Computed values

With r2SCAN meta-GGA, we obtain for In2LaY (Fm-3m, cubic) an average Bader charge of La of 1.15 e, an average Bader charge of Y of 1.44 e and an average Bader charge of In of -1.29 e. With r2SCAN+rVV10, we obtain for C14H14O2S (Pc, monoclinic) an average Bader volume of C of 10.6 Å³, an average Bader volume of H of 6.3 Å³, an average Bader volume of O of 18.9 Å³ and an average Bader volume of S of 6.8 Å³. Calculations on La2PdS5Zr (Cmc2_1, orthorhombic) with r2SCAN meta-GGA yield a Vzz at the Zr nucleus of -7.04 ×10²¹ V/m², a zirconium electric field gradient (EFG) asymmetry parameter of 0.70, a magnitude of CQ(Zr) of 30.0 MHz and a highest ν_NQR(Zr) of 8.33 MHz. Calculations on Pd3Si3Zr (Cmcm, orthorhombic) with r2SCAN meta-GGA yield a number of electrons in occupied 4d states per Zr atom of 3.2, a centroid of the occupied Zr 4d PDOS (EF = 0) of -2.57 eV, a number of electrons in occupied 4d states per Pd atom of 9.3, a centroid of the occupied Pd 4d PDOS (EF = 0) of -4.21 eV, a number of electrons in occupied 3p states per Si atom of 2.8 and a centroid of the occupied Si 3p PDOS (EF = 0) of -4.31 eV. With DFT (PBEsol), we obtain for TiCoPtAl (I-4m2) an elastic stiffness c13 of 172.3 GPa, an elastic stiffness c33 of 299.4 GPa, an elastic stiffness c44 of 90.90 GPa, a ν_VRH of 0.333, a polycrystalline longitudinal elastic wave velocity vl of 5.505 km s⁻¹ and a transverse elastic wave velocity in the polycrystal of 2.758 km s⁻¹. Calculations on F5KORb2Zr (I4mm, tetragonal) with r2SCAN meta-GGA yield an electron DOS effective mass of 0.54 m_0, a NC (300 K) of 1e+19 per cm³, an energy distance from the lowest conduction band to the next of 0.33 eV, a hole eff. mass of 4.0 m_0, a hole density-of-states effective mass of 19 m_0 and a NV (300 K) of 2.1e+21 per cm³. Calculations on B3 beryllium telluride (r2SCAN-optimized structure) with RPA yield a K0 of 61 GPa. Measurements on BeTe (F-43m) find a bulk modulus of 66.8 GPa (zinc blende (B3), powder, 300 K). With GW (G₀W₀@r2SCAN), we obtain for La2O5Pt2 (P4_2/m, tetragonal) a theoretical band gap of 3.3 eV. Calculations on Y4SnTe3 (I4/mmm) with r2SCAN+rVV10 yield a C11 of 169 GPa, a C12 of 16.0 GPa, a C13 of 16.3 GPa, a C33 of 150 GPa, a C44 of 22.5 GPa and a C66 of 23.5 GPa. Calculations on C12H10N4O2 (C2/c, monoclinic) with r2SCAN+rVV10 yield a valence-band separation Ev1 − Ev2 of 0.00 eV. Calculations on laffittite (AgAsHgS3) with r2SCAN shifted to the HSE06 gap yield a theoretical excess of the optical onset over the energy gap of 0.39 eV, a threshold energy for direct absorption of 10 per micrometer of 2.85 eV, a direct-transition absorption coefficient α(589 nm) of 0.00 per μm and a η_max of an ideal 0.5 μm thick solar cell (direct transitions only) of 11.5 %. With r2SCAN+rVV10, we obtain for Cl6K2LaTl (P2_1/c, monoclinic) an average Bader charge of K of 0.87 e, an average Bader charge of Tl of 0.75 e, an average Bader charge of La of 2.11 e and an average Bader charge of Cl of -0.77 e. Calculations on CoNi3Rh12 (P4/mmm, tetragonal) with r2SCAN+rVV10 yield an average DOS within approximately ±0.4 eV of the Fermi level of 1.075 states/eV per atom, a DOS spin polarization near EF of -21.55 % and a maximum site-projected spin moment of 2.214 μB. Calculations on Cd4SSeTe2(102) (I-42m, tetragonal) (terminated by Cd4SSeTe2 over Cd4SSeTe2, from the bulk band edges) with HSE06 hybrid DFT yield a conduction band minimum below the vacuum level of 4.6 eV. Calculations on AlMo2Nb (P4/mmm, tetragonal) with mBEEF (remark: doubtful: it includes the strain energy of another functional's geometry) yield an E_f of -0.1 eV per atom. With r2SCAN meta-GGA, we obtain for Cu2Nb3Ti2 (C2/m, monoclinic) a C11 of 213 GPa, a C12 of 119 GPa, a C13 of 123 GPa, a C22 of 215 GPa, a C23 of 114 GPa and a C33 of 185 GPa. Calculations on (NH4)2MnCl4·2H2O (I-42m) with HSE06 hybrid DFT yield a size of the largest magnetic moment inside any manganese atomic sphere of 4.25 μB. Calculations on As2BaNi (Cmcm, orthorhombic) with r2SCAN meta-GGA yield an ωp of 3.09 eV, an rms electron group velocity at EF of 4.69 ×10⁵ m/s, a ρλ of 26.1 ×10⁻¹⁶ Ω m², a plasma frequency along the direction where it is lowest of 1.97 eV, a plasma frequency along the direction where it is highest of 3.74 eV and a resistivity × MFP along the best axis of 18.1 ×10⁻¹⁶ Ω m². With r2SCAN+U, we obtain for Cu2Ti3W(PO4)6 (P1) an effective mass of electrons of 38.00 m_0. With r2SCAN+rVV10, we obtain for Ga2TeS2 (I41md) (at 300 K) a median heat-carrier MFP of 150 nm, a median group speed of heat-conducting phonon modes of 2.0 km s⁻¹ and a median lifetime of heat-carrying phonons of 63 ps. With r2SCAN meta-GGA, we obtain for Al2CoLaMg (P4/mmm, tetragonal) a unit cell dimension a of 4.573 Å and a c of 4.762 Å. With r2SCAN meta-GGA, we obtain for BCaPd2Pt (P4/mmm, tetragonal) an E_f of -0.6 eV per atom. Calculations on the tetragonal AlInAs2 (100) [zincblende (110)]/rhombohedral Ba3As2O8 (0001) interface with r2SCAN+rVV10 yield a work of separation of 0.239 J/m2, a minimum interfacial distance of 3.38 Å and an interface dipole barrier of 0.448 eV. With HSE06 hybrid DFT, we obtain for Cu2LiO2 (Pnma, orthorhombic) an electronic contribution to the dielectric constant of 5.32, a n of 2.31, a linear birefringence of 0.410, a reflectance R (hν < Eg) of 0.156 and an electronic polarizability αe of 7.05 Å³ per formula unit.